lanthanum cobalt tin oxide La2CoSnO6 (C2/m) | r2SCAN+U | shear modulus 56.3 GPa | Young's modulus 150 GPa | Poisson ratio 0.33 | density 6.99 g/cm³ | hydrostatic bulk modulus 147 GPa | universal anisotropy index 0.41
Ag2HgSiSe4 (I-42m), holes | r2SCAN+SOC (remark: The undoped crystal's own electrons and holes change the coefficient by 10 μV/K or more up to 10¹⁹ per cm³ at 600 K and up to 10²⁰ at 900 K, and the second set's often at heavier doping and lower temperature too. Those values, of which some even have their sign reversed, hang on the gap, and on giving electrons and holes the same relaxation time. r2SCAN usually makes a gap too narrow. HSE06 gives these bands a gap of 0.94 eV) | Seebeck coefficient at 600 K (doping 1e+18 per cm³) -85 μV/K | Seebeck coefficient at 600 K (doping 1e+19 per cm³) 420 μV/K | Seebeck coefficient at 600 K (doping 1e+20 per cm³) 283 μV/K | Seebeck coefficient at 600 K (doping 1e+21 per cm³) 123 μV/K
P63/mmc Li3As(10-11) on Fm-3m CaSe(100) | r2SCAN+rVV10 with HSE06 band edges | valence offset (film less substrate) 1.49 eV | conduction offset (film less substrate) -0.27 eV
Mg2BiAsO6 (Cmcm) | DD-PBE0 | computed band gap 5.89 eV
VPd2 on β-Ga2O3(100) | r2SCAN with HSE06 band edges (remark: this method failed its lab check) | electron barrier 0.50 eV | hole barrier 3.68 eV
intermetallic Y4TiIr5 (P4/mmm) | r2SCAN | absorption of a small sphere in water (400 to 700 nm) 18 μm²/μm³ | absorption of a small sphere in water (700 to 1350 nm) 4.6 μm²/μm³
intermetallic MgTiPdIn (P4mm) | vdW-DF (remark: doubtful) | mean Fermi velocity 2.735 10⁵ m/s
delafossite PtCoO2 (11-20) on top of tetragonal Zr3GeO8 (101) | r2SCAN+rVV10 | shortest distance across 1.86 Å | interface dipole 0.40 eV
lanthanum aluminum hafnium oxide LaAlHfO5 (C2/c) | LAK | hole mass (harmonic mean over directions) 2.703 m_e | median energy of the optical transitions 9.615 eV
cesium potassium molybdenum fluoride Cs2KMoF6 (Fm-3m) | PBEsol+SOC | computed band gap 1.83 eV
lithium platinum oxide Li2PtO3 (C2/m) | r2SCAN | electron Frohlich coupling 2.65 | electron polaron binding 163 meV | electron polaron mass 2.3 m_e | mean longitudinal polar phonon 60 meV
intermetallic HfTiAu10Zn8 (I4/mmm) | r2SCAN (remark: doubtful) | density of states within about 0.4 eV of the Fermi level 0.321 states/eV per atom | energy of mixing from HfAu5Zn4 and TiAu5Zn4 in the P4/mmm structure -7.716 meV/atom
intermetallic Pt5Ga (Cmmm) | r2SCAN | interband ε2 (3 eV) 13 | interband ε2 (5 eV) 6.0
silver indium fluoride Ag3InF6 (P21/c) | HSE06 (remark: relaxed again to a c axis 9% longer than its try's) | bulk modulus in HSE06 46 GPa | shear modulus in HSE06 10 GPa | Young's modulus in HSE06 28 GPa
intermetallic Mg4Rh3Cu (I4/mmm) | r2SCAN | shear modulus 58.8 GPa | Young's modulus 151 GPa | Poisson ratio 0.28 | density 6.60 g/cm³ | hydrostatic bulk modulus 114 GPa | universal anisotropy index 0.56
intermetallic Ti2PdIn (P21/m) | r2SCAN | largest spin moment within a sphere 1.03 μB
intermetallic Ti6MoWCo4 (I4/mmm) | HSE06 | lowest optical phonon at the zone centre (negative if imaginary) 103.9 cm⁻¹
potassium scandium uranium selenide KScUSe5 (Cmcm) | r2SCAN+rVV10 | quadrupole coupling size (Sc) 8.95 MHz | highest NQR line (Sc) 1.90 MHz
rubidium potassium magnesium chloride RbK2MgCl5 (Immm) | r2SCAN+rVV10 | mean Bader charge (Rb) 0.88 e | mean Bader charge (K) 0.86 e | mean Bader charge (Mg) 1.74 e | mean Bader charge (Cl) -0.87 e
cadmium sulfide CdS (P63mc), antisite cadmium on the sulfur sublattice (Cd_S), site 2b at 1/3 2/3 0.29, in the growth that favours it most | r2SCAN+rVV10 with HSE06 band edges (remark: further charges may be stable) | formation energy with Fermi level at valence band top (charge +2) -0.84 eV | formation energy with Fermi level at valence band top (charge 0) 2.49 eV | formation energy with Fermi level at valence band top (charge -1) 5.04 eV
intermetallic Hf3Ir5 (Cmmm) | r2SCAN | absorption of a small sphere in water (400 to 700 nm) 10 μm²/μm³ | absorption of a small sphere in water (700 to 1350 nm) 4.2 μm²/μm³
corundum-type Ti2O3 (R-3c) | rev-vdW-DF2 | volume 10.3 Å³/atom; vs experimental value: volume = 10.53 Å³/atom (diffraction)
SrCaAg2F6 (P21/c) | r2SCAN | mean Bader basin volume (Ag) 20.2 Å³ | mean Bader basin volume (Sr) 16.7 Å³ | mean Bader basin volume (Ca) 11.5 Å³ | mean Bader basin volume (F) 15.2 Å³
2H-WTe2 (P63/mmc) | r2SCAN+D4 | energy of formation -0.09 eV/atom; vs experimental value: WTe2 (Pmn21): formation enthalpy = -38 kJ/mol (single crystal, 298.15 K, fluorine combustion calorimetry)